Simulation summary

When monoclinic MnCrSBr2 (space group Cm, No. 8) is calculated with r²SCAN+rVV10, the volume is 22.4 Å³ per atom.
When rhombohedral cobalt aluminide (space group R-3m, No. 166) is calculated with DFT (PBEsol), the volume is 11.2 Å³ per atom.
We ran PET-OMat-S (machine-learned potential) on 3C-silicon carbide (under 6 GPa) and found that its volume is 10.2 Å³ per atom. In experiments on SiC (F-43m) at ambient pressure, the volume is 10.35 Å³/atom (diffraction).
When monoclinic CsLaFe2O5 (space group P21/c, No. 14) is calculated with r²SCAN+U, the volume is 15.4 Å³ per atom.
When trigonal ZnBe2N2 (space group P-3m1, No. 164) is calculated with r2SCAN meta-GGA, the volume is 7.7 Å³ per atom.
When hexagonal CdZn5 (space group P-6m2, No. 187) is calculated with DFT (PBEsol), the volume is 15.4 Å³ per atom.
We ran r2SCAN meta-GGA on ZrTa2B7 (space group C2/m) and found that its volume is 9.7 Å³ per atom.
When Ga2InAs2Sb (space group I-4m2) is calculated with MACE-MPA-0 (machine-learned potential), the volume is 27.8 Å³ per atom.
We ran DFT (PBEsol) on NaTl-type LiGa ((001) plane strained biaxially by -1%) (remark: doubtful) and found that its volume is 14.4 Å³ per atom. As measured, unstrained LiGa (Fd-3m) has a volume of 14.67 Å³/atom (diffraction).
We ran r²SCAN+rVV10 on cubic cesium manganese ferrocyanide (space group Fm-3m, No. 225) and found that its volume is 17.8 Å³ per atom.
We ran vdW-DF on frankdicksonite (barium fluoride) and found that its volume is 20.4 Å³ per atom. In the lab, BaF2 (Fm-3m) shows a volume of 19.86 Å³/atom (diffraction).
We ran HSE06 hybrid DFT on tetragonal KTaN2 (space group I-42d, No. 122) and found that its volume is 18.5 Å³ per atom.